| Crystal | Symmetry | System | measured | Functional | V/N [Å^3/atom] |
|---|---|---|---|---|---|
| WVN | R3m, no. 160 | - | - | PBE | 11.5 |
| RbSn2I2F | P-3m1, no. 164 | - | - | r2SCAN+rVV10 | 36.7 |
| Ba3Ga3VSi2O14 | P321, no. 150 | - | - | r²SCAN | 13.8 |
| OsSe2 | P42/mnm | - | OsSe2 (Pa-3): volume 17.52 Å³/atom (diffraction) | MACE-MPA-0 (machine-learned potential) | 20.6 |
| Mg3IrAl5 | P-62m, no. 189 | - | - | r²SCAN | 17.2 |
| Na5Bi2H | Amm2, no. 38 | - | - | r²SCAN | 27.6 |
| NiSi4 | P-3m1, no. 164 | - | - | r²SCAN | 17.1 |
| TiSnS4 | P3m1 | - | - | SevenNet-l3i5+D3(BJ) (machine-learned potential) | 20.5 |
| Ti2PTe2 | R-3m | - | - | optB86b-vdW | 21.7 |
| CsBiSiS4 | P2_1/c, no. 14 | - | volume 27.98 Å³/atom (153 K, diffraction) | r2SCAN+rVV10 | 27.9 |
| Li4TiF7 | Imm2, no. 44 | - | - | r2SCAN+U | 12.1 |
| Cs3Ni2Cl7 | Cmmm, no. 65 | - | - | r2SCAN+U | 30.0 |
| Sr2TiReO6 | P4/nbm, no. 125 | - | - | r²SCAN | 12.2 |
| CdZnSn4O10 | Amm2 | - | - | PBEsol | 13.7 |
| rock-salt MgSe | Fm-3m | - | - | PBEsol+D3(BJ) | 19.4 |
| PdAgH2 | R-3m, no. 166 | NSP calculation | - | r²SCAN | 10.1 |